Computed values

zinc bisulfate (space group P21/c) / r²SCAN / highest polar longitudinal frequency 3272 cm-1
NaCl-type rubidium hydride, interstitial lithium, assuming phase equilibrium with the bulk decomposition products / r²SCAN+rVV10 with HSE06 band edges / formation energy with Fermi level in mid gap 0.13 eV
CuGa4Rh3Y2 (space group P-4m2) / r²SCAN / unscreened plasma energy of free electrons 4.35 eV / least unscreened plasma energy over polarisations 3.06 eV / lowest plasmon 14.47 eV / plasmonic quality −ε1/ε2 at 633 nm 0.57 / sunlight absorbed by an opaque piece 36 % / daylight through a 10 nm film 35 %
Cl2F4Na2Pt (space group C2/m) / r²SCAN / mean Bader basin volume (Na) 9.5 Å³ / mean Bader basin volume (Pt) 13.0 Å³ / mean Bader basin volume (Cl) 32.3 Å³ / mean Bader basin volume (F) 15.6 Å³
CoNi3 (space group Pm-3m), in the unit cell of Ni3Sn / HISS (remark: doubtful: the run may have ended in a false, metastable or unconverged electronic or spin state) / net magnetic moment 1.18 μB per atom [expt.: unstrained CoNi3 (alloy, Fm-3m): saturation moment per atom 0.9625 μB (magnetic induction)]
Pt2RhSr6 (space group P-31m) / r²SCAN / states at the Fermi level per eV per atom of its element (Sr 4d) 0.42 / states at the Fermi level per eV per atom of its element (Rh 4d) 0.16 / states at the Fermi level per eV per atom of its element (Pt 5d) 0.048
AsCuO4Pb (space group P-1) / r²SCAN / vibrational free energy (50 K) 62 meV/atom / vibrational free energy (100 K) 58 meV/atom / vibrational free energy (200 K) 43 meV/atom / vibrational free energy (298 K) 20 meV/atom / vibrational free energy (600 K) -87 meV/atom / vibrational free energy (1000 K) -284 meV/atom
CrNi4 (space group I4/m) / HSE / volume 10.4 Å³ per atom
FeSb2Ti5(101) surface (space group I4/mcm), Ti termination above Sb / r²SCAN / moment within spheres of topmost atoms (Fe) 2.06 μB
ScCa2BiO6 (space group R3), +1.12% shear strain between [0001] and [11-20] / r²SCAN / lowest optical phonon at the zone centre (negative if imaginary) 169.7 cm⁻¹ / mean electronic relative permittivity 4.399 / long-wavelength refractive index (mean over directions) 2.098
Co2CuInMnSi (space group P3m1) / r²SCAN / volume 13.3 Å³ per atom
AgCu2Ru (space group P3m1) / GGA-PBEsol / volume 13.3 Å³ per atom